r²SCAN predicts that NiSn has a ΔV/V on formation from the elements of -10.73 %, an energy of formation ΔE_f of -52.64 kJ/mol and an energy with respect to the most stable combination of other phases of -3.68 kJ/mol.
r²SCAN predicts that Cu2MgNd2 (P4/mbm, no. 127) has a phonon entropy S_ph(50 K) of 33.5 J/(mol K), a phonon entropy S_ph(100 K) of 89.0 J/(mol K), a phonon entropy S_ph(200 K) of 164.5 J/(mol K), a phonon entropy S_ph(298 K) of 212.0 J/(mol K), a phonon entropy S_ph(600 K) of 298.0 J/(mol K) and a phonon entropy S_ph(1000 K) of 361.5 J/(mol K).
first-order quasi-harmonic phonons in HSE06 (with r²SCAN's k-mesh correction) predicts that fergusonite terbium niobate (TbNbO4) has an average linear thermal expansion coefficient at 300 K (HSE06) of 10.9 ppm/K, a mode-averaged Gruneisen parameter ⟨γ⟩ from HSE06 at T = 300 K of 1.81, an isochoric temperature derivative of pressure at 300 K from the HSE06 hybrid functional of 4.58 MPa/K, a HSE06 bulk modulus (Reuss average) at 300 K of 126.4 GPa, a specific heat at constant pressure at 300 K calculated with HSE06 of 115.8 J/(mol K) and a quasi-harmonic atomic volume at 300 K (HSE06) of 12.53 A^3/atom. In the lab, it shows a volume of 12.99 Å³/atom (296 K, diffraction).
r²SCAN predicts that Mo5VB4 (P4/m, no. 83) has an E above hull of 13 meV atom⁻¹, a cohesive energy per atom of 6.27 eV atom⁻¹, a density of states at the Fermi energy of 0.44 per eV per atom, a γ_band of 10.4 mJ/(mol K²) and a density of 8.61 g/cc.